AlP:Zn (N_Zn = 10^18.5 cm⁻³, T_growth = 1000 °C, anion share = 1) by VASP (PBEsol with hybrid band edges) -> log10 of the solid solubility limit in atoms/cm³ 18.92, supersaturation in energy terms -0.166 eV
Ba2ZrSnO6 [Fm-3m, No. 225] by r2SCAN -> volumetric mass density 6.67 g/cc, ΔE vs. competing phases -11 meV atom⁻¹, cohesive energy per atom 6.06 eV/atom
α-La2S3 by PBE -> volumetric mass density 4.90 g/cc, ΔE vs. competing phases -47 meV atom⁻¹, cohesive energy per atom 5.73 eV/atom [experiment: density = 4.93 g/cm³ (type A); La2S3 (phase not stated): cohesive energy = 683.6 kcal/mol, or 5.9288 eV per atom]
Li15Cu8As6 [R-3m, No. 166], wavelength: 633, thickness: 10 by r2SCAN -> b* value 9, C*_ab 11, integrated solar absorptance A_sol of an optically flat surface 60 %, T_vis (daylight, 10 nm thick film) 34 %, bandwidth of hyperbolic dispersion 0.00 eV, absolute reflectance anisotropy between polarizations at 633 nm 7 points
Hf4TiCN4 [R3m, No. 160] by SevenNet-0 (machine-learned potential) -> elastic stiffness constant C44 133.6 GPa, Poisson's ratio ν_H in the Hill approximation 0.320, v_L (polycrystal) 5.809 km/s, transverse wave speed c_T in a polycrystalline solid 2.988 km/s, Debye characteristic temperature from elastic data 442.6 K [experiment: Hf4TiCN4 (alloy, Fm-3m): Poisson's ratio = 0.25 (sound velocity)]
delafossite AgInO2 [R-3m, No. 166], at 4 GPa by PBE -> atomic volume 15.0 A^3/atom [experiment: AgInO2 (R-3m) at ambient pressure: volume = 14.63 Å³/atom (diffraction)]
Ruddlesden-Popper Sr2TiO4 [I4/mmm], -3% biaxial strain in the (001) plane by PBEsol -> strain perpendicular to the (001) plane 2.080 %
ilmenite-type MgGeO3, (0001) facet, 13.9-Å-thick slab by PBE -> surface energy γ 0.89 J m-2
CoMn2MoO6 [R3, No. 146] by r2SCAN+U -> volumetric mass density 5.40 g/cc
Ti3CN2 [I4/mmm, No. 139], V_C^0, 30-atom host supercell by PBEsol -> electronic DOS in a window of about ±0.4 eV centered on the Fermi energy 0.382 states/eV per atom
Ca3SbN [Pm-3m, No. 221] by r2SCAN+rVV10 -> atomic volume 22.5 A^3/atom [experiment: volume = 22.87 Å³/atom (diffraction)]
Ti3CN [R3m, No. 160] by PW91 (remark: doubtful: it includes the strain energy of another functional's geometry) -> formation energy -1.28 eV/atom
BaCa2FeTe4I [I4/mcm] by PBE -> magnetization M 0.00 μB per atom
Cr6ZnSi [Pm-3, No. 200] by r2SCAN -> bulk modulus K 15 GPa
MoTe2, two-dimensional (2D) nanosheet, 180°-twisted bilayer with Te in the hollow position by CHGNet 0.3.0+D3(BJ) (machine-learned potential) -> binding energy per unit area between the two layers 0.602 J m-2
CsNiTlAs2 [Cmcm] by r2SCAN+rVV10 -> minimum optical phonon frequency at q = 0 26 cm-1, highest Γ-point phonon frequency including LO–TO splitting 326 cm-1
(C3H3N3)2(I2) [P-1, No. 2] by r2SCAN+D4 -> volumetric mass density 2.37 g/cc, ΔE vs. competing phases 429 meV atom⁻¹
GaAl3N4 [I-42m, No. 121] by PBEsol -> lattice parameter along the a axis 4.407 Å, unit-cell edge length c 8.812 Å, volumetric mass density 4.011 g/cc, ⟨d_NN⟩ 1.900 Å
YBiSSe2 [R3m, No. 160], two-dimensional (2D) nanosheet, 2-layer slab by PET-OMat-S+D3(BJ) (machine-learned potential) -> cleavage energy 0.38 J m-2
BaRu2O6 [P-31m, No. 162] by HSE06 -> formation energy -1.50 eV/atom
Pr2Mo2O7 [I41/a, No. 88] by r2SCAN+U (remark: 4f levels left out) -> computed minimum direct band gap 1.22 eV
Cs2CoO3 [C2/m, No. 12] by r2SCAN -> computed minimum direct band gap 1.32 eV
hcp Mg [P63/mmc, No. 194], +1.5% isotropic strain within the (0001) plane by PBEsol -> electronic DOS in a window of about ±0.2 eV centered on the Fermi energy 0.434 states/eV per atom, average Fermi velocity 9.254 10⁵ m/s, direction-averaged ω_p 7.675 eV, basal-plane Drude plasma energy ħω_p 7.559 eV, intraband plasma energy for polarisation parallel to the c axis 7.901 eV, (ρλ)_avg over directions 9.555 10⁻¹⁶ Ω m²
LiSr4N2F3 [C2/m, No. 12] by r2SCAN -> ⁷Li nuclear quadrupole resonance frequency 0.366 MHz, C_Q(⁷Li) 0.732 MHz